| compound | space group | method | remark | result | measured |
|---|---|---|---|---|---|
| ScRb3Sb2Te6 | C2/m, monoclinic | hybrid DFT (HSE06) | - | calculated minimum vertical gap between the valence and conduction bands 1.82 eV; calculated band gap including spin-orbit coupling 1.57 eV; calculated SOC-corrected minimum direct gap 1.70 eV | - |
| C3H8INO2 | P21/c | hybrid DFT (HSE06) | - | calculated minimum vertical gap between the valence and conduction bands 5.01 eV; calculated band gap including spin-orbit coupling 4.78 eV; calculated SOC-corrected minimum direct gap 4.78 eV | - |
| TaAuO4 | I2_12_12_1, orthorhombic | DFT (r2SCAN) | - | calculated minimum vertical gap between the valence and conduction bands 1.48 eV | - |
| spinel CdDy2S4 | - | hybrid DFT (HSE06) | 4f levels left out | calculated minimum vertical gap between the valence and conduction bands 2.02 eV | band gap = 2.5 eV (spinel) |
| BeCa2N2 | I4/mmm, tetragonal | DFT (r2SCAN) | - | calculated minimum vertical gap between the valence and conduction bands 1.52 eV | - |
| Cs3SnSb3 | Cm | hybrid DFT (HSE06) | - | calculated minimum vertical gap between the valence and conduction bands 0.22 eV; calculated band gap including spin-orbit coupling 0.16 eV; calculated SOC-corrected minimum direct gap 0.16 eV | - |
| fluorite ZrO2 | - | hybrid DFT (HSE06) | - | calculated minimum vertical gap between the valence and conduction bands 5.38 eV | ZrO2 (monoclinic, P21/c): smallest direct gap = 5.3 eV (electron energy loss spectroscopy) |
| PmPbTlBr6 | P-31c, trigonal | hybrid DFT (HSE06) | 4f levels left out | calculated minimum vertical gap between the valence and conduction bands 4.36 eV | - |
| γ-In2S3 | P-3m1 | hybrid DFT (HSE06) | - | calculated minimum vertical gap between the valence and conduction bands 1.96 eV; calculated band gap including spin-orbit coupling 1.42 eV | In2S3 (β, tetragonal, spinel type, I41/amd): smallest direct gap = 2.03 eV; In2S3 (γ, P-3m1): optical gap = 1.44 eV (300 K, Sb-doped, absorption) |
| RuBaO3 | P3m1, trigonal | hybrid DFT (HSE06) | - | calculated minimum vertical gap between the valence and conduction bands 1.68 eV | - |
| GeSiSe3 | C2/m, monoclinic | hybrid DFT (HSE06) | - | calculated minimum vertical gap between the valence and conduction bands 1.63 eV; mass density 4.02 g/cm³; formation energy ΔE_cp relative to the most competing phases 85 meV atom⁻¹ | - |
| K2HoWO8P | Ibca, orthorhombic | hybrid DFT (HSE06) | 4f levels left out | calculated minimum vertical gap between the valence and conduction bands 6.20 eV; calculated band gap including spin-orbit coupling 6.16 eV | - |